- MnO2 (Pbcn): HSE06 theoretical bandgap energy 2.31 eV; vs experiment: MnO2 (β, P42/mnm): band gap = 0.26 eV
- VO2 (P1): r2SCAN+U shear modulus μ 85.9 GPa, elastic modulus 218 GPa, Poisson ratio (ν) 0.27, ρ_calc 4.52 g cm⁻³, bulk modulus under hydrostatic loading 152 GPa, AU 0.22; vs experiment: VO2 (P21/c): density = 4.65 g/cm³; VO2 (monoclinic M1, P21/c): bulk modulus = 194 GPa (single crystal, 300 K, single-crystal XRD equation of state)
- MoIr2Zn2 (Cmmm): r²SCAN (remark: elastically unstable) ρ_calc 13.7 g cm⁻³
- B2 VRu (Pm-3m), initial space group P4/mmm: r²SCAN C44 103.4 GPa, relative energy E_rel vs. the CsCl-type polymorph 0.00 meV atom⁻¹, Poisson's ratio from the Hill-averaged bulk and shear moduli 0.356, aggregate compressional wave velocity VP 6.415 km/s, shear sound speed (polycrystalline) 3.032 km/s, elastic-constant Debye temperature TD 428.0 K
- Bi2Te2S/BiTeBr heterobilayer: r2SCAN+rVV10 E_bind 11.1 meV Å⁻², interfacial distance 3.54 Å, interface dipole -0.0233 eV
- PtAu2Cu (Cmmm): HSE06 shear sound speed (polycrystalline) 1.596 km/s, elastic-constant Debye temperature TD 214.3 K
- PdRh3Se8 (C2/m): r2SCAN+rVV10 mean atoms-in-molecules (AIM) charge on Pd 0.27 e, mean atoms-in-molecules (AIM) charge on Rh 0.31 e, mean atoms-in-molecules (AIM) charge on Se -0.15 e
- YVRu2 (P4/mmm): r²SCAN magnetization M 0.06 μ_B/atom
- Pt2FeAl (I4/mmm): r²SCAN Pt local moment 0.19 μ_B, Fe local moment 3.18 μ_B, Al local moment -0.05 μ_B
- TlSe-type InGaTe2 (I4/mcm): r2SCAN+SOC (remark: The undoped crystal's own electrons and holes change the coefficient by 10 μV/K or more up to 10²⁰ per cm³ at 300 K, up to 10²⁰ at 600 K and up to 10²⁰ at 900 K, and the second set's often at heavier doping and lower temperature too. Those values, of which some even have their sign reversed, hang on the overlap, and on giving electrons and holes the same relaxation time. r2SCAN can close a real gap. HSE06 gives these bands a gap of 0.05 eV) intrinsic Saa(300 K) 11 μV/K, intrinsic Saa(600 K) 8 μV/K, intrinsic Saa(900 K) -2 μV/K, intrinsic Seebeck coefficient along the c axis at 300 K -122 μV/K, intrinsic Seebeck coefficient along the c axis at 600 K -163 μV/K, intrinsic Seebeck coefficient along the c axis at 900 K -171 μV/K
- junction between β-AlGaO3 and β-(AlxGa1−x)2O3 (x = 0.25) grown on β-Al0.5Ga1.5O3(010): a dielectric-dependent hybrid+SOC (remark: this method failed a lab check: barrier for holes) VBO (β-AlGaO3 − β-Al0.5Ga1.5O3) -0.0611 eV
- MgZnSn2As4 (I-4), 300 K: r2SCAN+rVV10 lattice contribution to the thermal conductivity 12 W/(m·K), κL (isotopically pure) 13 W/(m·K), phonon thermal conductivity for a grain size of 100 nm 4.9 W/(m·K), lattice thermal diffusivity (D_lat) 8.3 mm²/s, constant-volume heat capacity 1.49 MJ/(m³ K), mode-heat-capacity-weighted average anharmonic linewidth as a percentage of frequency 0.81
- ScAsO4 (Cmcm): r²SCAN electron effective mass 0.86 m0
- CaPdAu4 (F-43m): r²SCAN ωp 4.65 eV, rms band velocity at the Fermi level 8.39 ×10⁵ m/s, interconnect figure of merit ρλ 19.3 ×10⁻¹⁶ Ω m²
- Nb2Ru3Al (Cmmm): r²SCAN volume per atom 14.9 A^3/atom
- UNi2In (Fm-3m): r²SCAN magnetization M 0.00 μ_B/atom